We ran r2SCAN+rVV10 on Rb12NpO7 (space group R-3, No. 148) and found that its electrons per atom (filled shells, Rb 4p) is 6.0, its band centre from the Fermi level (filled shells, Rb 4p) is -12.53 eV, its electrons per atom (filled shells, Np 6d) is 1.7, its band centre from the Fermi level (filled shells, Np 6d) is -4.07 eV, its electrons per atom (filled shells, Np 5f) is 3.6 and its band centre from the Fermi level (filled shells, Np 5f) is -2.52 eV.
When the HfZrAu4 (1 0 0) surface (space group P4/mmm, No. 123) (terminated by HfAu2 over ZrAu2 and, on the other side, terminated by ZrAu2 over HfAu2) is calculated with r2SCAN, the mean surface energy is 1.88 J/m² and the mean tensile surface stress averaged over directions is 1.3 N/m.
When alpha-BaB2O4 (T = 300 K) is calculated with r2SCAN, the cubic forces at classical thermal displacements percent of harmonic is 13.
We ran r2SCAN+rVV10 with HSE06 band edges on a Mo-for-vanadium substitution (Mo_V) in α-V2O5 (space group Pmmn, No. 59) (remark: further charges may be stable) and found that its unpaired electrons (charge +1) is 0.00 and its unpaired electrons (charge 0) is 1.
When Hf2NbZr3GeSi2 (space group Amm2) is calculated with r2SCAN+rVV10 (remark: doubtful: it includes the strain energy of another functional's geometry), the energy of mixing from Hf3Zr3GeSi2 and Nb3Zr3GeSi2 in the P-62m structure is -13.47 meV/atom.
When electrons in BaPtGe (space group P213) is calculated with HSE06+SOC, the Seebeck coefficient at 900 K (doping 1e+18 per cm³) is 17 μV/K, the Seebeck coefficient at 900 K (doping 1e+19 per cm³) is 17 μV/K, the Seebeck coefficient at 900 K (doping 1e+20 per cm³) is 16 μV/K and the Seebeck coefficient at 900 K (doping 1e+21 per cm³) is 11 μV/K.
When LiTcO4·3H2O (space group P63mc) is calculated with r2SCAN and r2SCAN+rVV10, the largest Pockels coefficient is 0.82 pm/V, the largest n3r is 3.90 pm/V and the largest n3r over the permittivity along the field is 0.75 pm/V.
When LiMgSeCl (space group R3m, No. 160) is calculated with HSE06+BSE, the binding energy of the lowest direct exciton is 0.538 eV, the energy of the lowest bright exciton is 3.599 eV and the refractive index at 589 nm with excitons is 2.086.
When a C-for-O substitution (C_O) in Ag3BiO3 (space group I41, No. 80) (crystallographic site 8b, atomic coordinates (0.04, 0.91, 0.66)) is calculated with r2SCAN with HSE06 band edges, the zero phonon line (hole capture at charge -2) is 1.46 eV, the relaxation energy (hole capture at charge -2) is 0.32 eV, the mean phonon energy (hole capture at charge -2) is 24 meV, the lower bound on the Huang Rhys factor (hole capture at charge -2) is 13.5, the classical barrier to nonradiative capture (hole capture at charge -2) is 1.02 eV and the emission peak if radiative (hole capture at charge -2) is 1.14 eV.
When YAu2Al5 (space group Immm, No. 71) is calculated with r2SCAN, the mean interband ε2 from 800 to 2500 nm is 30.
When the Sc2TiO5 (0 1 0) surface (space group Cmc21, No. 36) (terminated by O over O and ScTi) is calculated with r2SCAN, the surface energy is 1.29 J/m².
When In2AlP3 (space group C2/m, No. 12) ((001) plane strained biaxially by +2.25%) is calculated with r2SCAN, the lattice constant a is 6.257 Å, the lattice constant b is 4.586 Å, the lattice constant c is 8.507 Å, the density is 4.802 g/cm³, the mean distance to the nearest neighbour is 2.516 Å and the shortest distance from P to its first shell of neighbours is 2.260 Å.
When CaFeP4O12 (space group C2/c, No. 15) is calculated with r2SCAN+U, the elastic constant (C46) is -9.7 GPa.
When CaCo2B2 (space group I4/mmm, No. 139) is calculated with r2SCAN, the mean interband ε2 from 800 to 2500 nm is 26.
When LiCdNp2O8 (space group Cmm2) is calculated with r2SCAN+U, the mean Bader basin volume (Li) is 3.5 Å³, the mean Bader basin volume (Cd) is 13.9 Å³, the mean Bader basin volume (Np) is 14.1 Å³ and the mean Bader basin volume (O) is 14.2 Å³.
We ran HSE06+SOC on electrons in L-SbOF (space group Pnma) and found that its Seebeck coefficient at 300 K (doping 1e+18 per cm³) is -540 μV/K, its Seebeck coefficient at 300 K (doping 1e+19 per cm³) is -343 μV/K, its Seebeck coefficient at 300 K (doping 1e+20 per cm³) is -160 μV/K and its Seebeck coefficient at 300 K (doping 1e+21 per cm³) is -49 μV/K.
When Al35Si2P35 (space group P3m1, No. 156) is calculated with r2SCAN, the calculated band gap is 1.75 eV.
We ran HSE06 on Ni2Al (space group I4/mcm, No. 140) (P = 8 GPa) and found that its density of states within about 0.2 eV of the Fermi level is 0.362 states/eV per atom.
When In24V7SbO56 (space group Fmm2, No. 42) is calculated with r2SCAN, the volume is 12.0 Å³ per atom.
When the Cu2O (1 0 0) surface (space group P43212, No. 96) (3.7 Å thick film) is calculated with HISS (remark: doubtful: a label or description may not fit the structure that was computed), the surface electron affinity is 4.73 eV. In experiments on Cu2O (cuprite, Pn-3m), the surface electron affinity is 3.1 eV (300 K, approximate value).
We ran r2SCAN+SOC on holes in beta-ZrSi (space group Cmcm) (remark: The undoped crystal's own electrons and holes change the coefficient by 10 μV/K or more up to 10²¹ per cm³ at 300 K, up to 10²¹ at 600 K and up to 10²¹ at 900 K, and the second set's often at heavier doping and lower temperature too. Those values, of which some even have their sign reversed, hang on the overlap, and on giving electrons and holes the same relaxation time. HSE06 gives these bands no gap) and found that its Seebeck coefficient at 600 K (doping 1e+18 per cm³) is -23 μV/K, its Seebeck coefficient at 600 K (doping 1e+19 per cm³) is -23 μV/K, its Seebeck coefficient at 600 K (doping 1e+20 per cm³) is -23 μV/K and its Seebeck coefficient at 600 K (doping 1e+21 per cm³) is -23 μV/K.
We ran r2SCAN on Mn2CuZn9 (space group P-1, No. 2) and found that its plasma frequency is 3.94 eV, its rms Fermi velocity is 4.76 ×10⁵ m/s, its resistivity times mean free path is 16.3 ×10⁻¹⁶ Ω m², its lowest plasma frequency is 3.49 eV, its highest plasma frequency is 4.51 eV and its resistivity times mean free path along best axis is 13.0 ×10⁻¹⁶ Ω m².
When YSc4InN6 (space group P-3m1, No. 164) is calculated with LDA, the lowest optical phonon at the zone centre (negative if imaginary) is 85.11 cm⁻¹.
When Zr4SbAsP2 (space group P-6m2, No. 187) is calculated with r2SCAN, the shear modulus is 77.2 GPa, the Young's modulus is 193 GPa, the Poisson ratio is 0.25, the density is 6.36 g/cm³, the hydrostatic bulk modulus is 127 GPa and the universal anisotropy index is 0.62.
We ran r2SCAN with HSE06 band edges on a S-on-Zn antisite (S_Zn) in MgZn2S3 (space group Imm2, No. 44) (growth conditions most conducive to defect formation) and found that its formation energy with Fermi level in mid gap is 2.35 eV.
When O on N's site in MgZrN2 (space group R-3m) is calculated with HSE06 (remark: further charges may be stable), the transition level above valence band (+1/0) is 2.04 eV and the transition level below conduction band (+1/0) is 0.00 eV.
We ran r2SCAN on Zr3GaC (space group Pm-3m, No. 221) and found that its bulk modulus is 143 GPa.
When Li4TiO4 (space group Cmcm, No. 63) is calculated with r2SCAN+SOC, the valence spin splitting is 0.00 meV, the valence spin splitting coefficient α is 0.00 eV Å, the conduction spin splitting is 0.00 meV and the conduction spin splitting coefficient α is 0.00 eV Å.
We ran HSE06 on the (311) surface of Mn3Pt (space group Pm-3m) (6.5 Å film) and found that its calculated band gap is 0.00 eV. As measured, bulk Mn3Pt (cubic L1_2, Pm-3m) has a band gap of 0 eV (metallic, no gap).
We ran r2SCAN+rVV10 on TcClF3 (space group Cmmm, No. 65) and found that its mean Bader basin volume (Tc) is 10.8 Å³, its mean Bader basin volume (Cl) is 22.5 Å³ and its mean Bader basin volume (F) is 15.3 Å³.
When NaInBr4 (space group P212121) is calculated with r2SCAN, the refractive indices for light polarised (along a) is 1.812, the refractive indices for light polarised (along b) is 1.805 and the refractive indices for light polarised (along c) is 1.787.
When the BaLaAuTe3 (1 3 0) surface (space group Cmcm, No. 63) (terminated by Au over BaTe) is calculated with r2SCAN+rVV10, the calculated gap at face is 1.11 eV.